Simulation summary

Compound, Symmetry, expt., Method, Remark, Result
vacancy-ordered double perovskite rubidium hexachlorotellurate, #225, "refractive index = 1.867 (K2PtCl6 type, at 589 nm)", r²SCAN and r²SCAN+rVV10, -, electronic dielectric constant 3.32; ionic dielectric constant 4.17; index of refraction 1.82; refractive index anisotropy (Δn) 0.000; sub-bandgap reflectance 0.085; electronic dipole polarizability 27.2 Å³ per formula unit
lithium orthothioborate, #62, -, HSE06, -, electronic dielectric constant 3.52; index of refraction 1.88; refractive index anisotropy (Δn) 0.207; sub-bandgap reflectance 0.093; electronic dipole polarizability 13.8 Å³ per formula unit
RbFeS2O8, #147, -, r²SCAN+U and HSE06, -, electronic dielectric constant 2.73; ionic dielectric constant 5.16; index of refraction 1.65; refractive index anisotropy (Δn) 0.064; sub-bandgap reflectance 0.060; electronic dipole polarizability 14.9 Å³ per formula unit
CaTe3O8, C2/c, "refractive index = 2.095 (carlfriesite, single crystal, at 589 nm), size of the birefringence = 0.208 (at 589 nm, difference of the sodium-light indices of Williams and Gaines)", HSE06, -, electronic dielectric constant 4.27; index of refraction 2.07; refractive index anisotropy (Δn) 0.282; sub-bandgap reflectance 0.121; electronic dipole polarizability 20.1 Å³ per formula unit
Cr3InZn2S8, #166, -, r²SCAN and HSE06, -, electronic dielectric constant 7.13; ionic dielectric constant 3.82; index of refraction 2.67; refractive index anisotropy (Δn) 0.073; sub-bandgap reflectance 0.207; electronic dipole polarizability 42.2 Å³ per formula unit
W3Ba2O10, #12, -, r²SCAN+U and HSE06, -, electronic dielectric constant 6.09; ionic dielectric constant 30.5; index of refraction 2.47; refractive index anisotropy (Δn) 0.507; sub-bandgap reflectance 0.179; electronic dipole polarizability 30.7 Å³ per formula unit
lithium manganate(V), #31, -, r²SCAN+U and HSE06, -, electronic dielectric constant 3.16; ionic dielectric constant 3.63; index of refraction 1.78; refractive index anisotropy (Δn) 0.047; sub-bandgap reflectance 0.078; electronic dipole polarizability 8.25 Å³ per formula unit
Mg2BN2Br, #15, -, r²SCAN, -, electronic dielectric constant 3.49; ionic dielectric constant 5.54; index of refraction 1.87; refractive index anisotropy (Δn) 0.191; sub-bandgap reflectance 0.092; electronic dipole polarizability 10.0 Å³ per formula unit
GaAgSr2F8, #12, -, HSE06, -, electronic dielectric constant 2.18; index of refraction 1.48; refractive index anisotropy (Δn) 0.036; sub-bandgap reflectance 0.037; electronic dipole polarizability 12.5 Å³ per formula unit
NbSr2Li3N4, #58, -, HSE06, -, electronic dielectric constant 5.00; index of refraction 2.24; refractive index anisotropy (Δn) 0.059; sub-bandgap reflectance 0.146; electronic dipole polarizability 18.5 Å³ per formula unit
ScAuBa2O6, #225, -, r²SCAN, -, electronic dielectric constant 5.91; ionic dielectric constant 17.0; index of refraction 2.43; refractive index anisotropy (Δn) 0.000; sub-bandgap reflectance 0.174; electronic dipole polarizability 20.3 Å³ per formula unit
Sc2YN3, #164, -, r²SCAN, -, electronic dielectric constant 10.2; ionic dielectric constant 49.0; index of refraction 3.19; refractive index anisotropy (Δn) 0.024; sub-bandgap reflectance 0.274; electronic dipole polarizability 13.5 Å³ per formula unit
Mg3LaSb3, #194, -, HSEsol, -, electronic dielectric constant 10.42; lowest optical phonon frequency at Γ -74 1/cm; maximum zone-center phonon frequency with LO-TO splitting 320 1/cm
MoBi2O6, #61, -, r²SCAN, has imaginary modes, electronic dielectric constant 7.98; index of refraction 2.83; refractive index anisotropy (Δn) 0.251; sub-bandgap reflectance 0.228; electronic dipole polarizability 20.0 Å³ per formula unit; highest polar longitudinal optical phonon frequency 762 1/cm
t-zirconium dioxide, -, "electronic permittivity = 4.9 (tetragonal, orientation average)", r²SCAN+D3, -, electronic dielectric constant 5.09
VNb6Tl2Cl18, #148, -, HSE06, -, electronic dielectric constant 5.05; index of refraction 2.25; refractive index anisotropy (Δn) 0.050; sub-bandgap reflectance 0.148; electronic dipole polarizability 85.0 Å³ per formula unit
BaCaFe4O8, P-31m, -, HSE06, -, electronic dielectric constant 3.97; index of refraction 1.99; refractive index anisotropy (Δn) 0.097; sub-bandgap reflectance 0.110; electronic dipole polarizability 23.3 Å³ per formula unit
NbMn2Sr3O9, #164, -, r²SCAN+U and HSE06, -, electronic dielectric constant 7.80; ionic dielectric constant 25.6; index of refraction 2.79; refractive index anisotropy (Δn) 0.050; sub-bandgap reflectance 0.223; electronic dipole polarizability 29.7 Å³ per formula unit
ReO3-type scandium trifluoride, -, -, PBE0, -, electronic dielectric constant 2.01
TaFeBa4O8, #65, -, r²SCAN+U and HSE06, -, electronic dielectric constant 4.19; ionic dielectric constant 23.1; index of refraction 2.05; refractive index anisotropy (Δn) 0.016; sub-bandgap reflectance 0.118; electronic dipole polarizability 27.3 Å³ per formula unit
MgVO2, Fd-3m, -, HSE06, -, electronic dielectric constant 4.05; index of refraction 2.01; refractive index anisotropy (Δn) 0.000; sub-bandgap reflectance 0.113; electronic dipole polarizability 4.66 Å³ per formula unit
antifluorite potassium selenide, #225, -, r²SCAN and r²SCAN+rVV10, -, electronic dielectric constant 3.08; ionic dielectric constant 2.40; index of refraction 1.75; refractive index anisotropy (Δn) 0.000; sub-bandgap reflectance 0.075; electronic dipole polarizability 10.8 Å³ per formula unit
yttrium disulfide, #14, -, r²SCAN, -, electronic dielectric constant 8.62; ionic dielectric constant 12.4; index of refraction 2.94; refractive index anisotropy (Δn) 0.514; sub-bandgap reflectance 0.242; electronic dipole polarizability 10.4 Å³ per formula unit
MgK2F4, #139, "refractive index = 1.379 (at 589 nm, middle principal value)", HSE06, -, electronic dielectric constant 1.92; index of refraction 1.39; refractive index anisotropy (Δn) 0.002; sub-bandgap reflectance 0.026; electronic dipole polarizability 5.78 Å³ per formula unit
MgCrO5P, #15, -, HSE06, -, electronic dielectric constant 3.18; index of refraction 1.78; refractive index anisotropy (Δn) 0.151; sub-bandgap reflectance 0.079; electronic dipole polarizability 8.97 Å³ per formula unit
Sr3GeO5, #108, -, r²SCAN, -, electronic dielectric constant 3.41; ionic dielectric constant 17.8; index of refraction 1.85; refractive index anisotropy (Δn) 0.017; sub-bandgap reflectance 0.089; electronic dipole polarizability 14.2 Å³ per formula unit
InNa5O4, #59, -, HSE06, -, electronic dielectric constant 2.71; lowest optical phonon frequency at Γ 91 1/cm; maximum zone-center phonon frequency with LO-TO splitting 584 1/cm
CuCaSeF, #129, -, r²SCAN, -, electronic dielectric constant 5.61; ionic dielectric constant 8.22; index of refraction 2.37; refractive index anisotropy (Δn) 0.363; sub-bandgap reflectance 0.165; electronic dipole polarizability 9.44 Å³ per formula unit
PdBaS2, #63, -, r²SCAN and r²SCAN+rVV10, -, electronic dielectric constant 7.04; ionic dielectric constant 13.3; index of refraction 2.65; refractive index anisotropy (Δn) 0.683; sub-bandgap reflectance 0.205; electronic dipole polarizability 16.1 Å³ per formula unit
MoFeSr3O7, #107, -, HSE06, -, electronic dielectric constant 4.80; index of refraction 2.19; refractive index anisotropy (Δn) 0.148; sub-bandgap reflectance 0.139; electronic dipole polarizability 21.6 Å³ per formula unit
MoP4O12, #2, -, HSE06, -, electronic dielectric constant 2.85; index of refraction 1.69; refractive index anisotropy (Δn) 0.094; sub-bandgap reflectance 0.065; electronic dipole polarizability 20.1 Å³ per formula unit
IrAgBaF6, #149, -, HSE06, -, electronic dielectric constant 2.36; index of refraction 1.54; refractive index anisotropy (Δn) 0.054; sub-bandgap reflectance 0.045; electronic dipole polarizability 11.9 Å³ per formula unit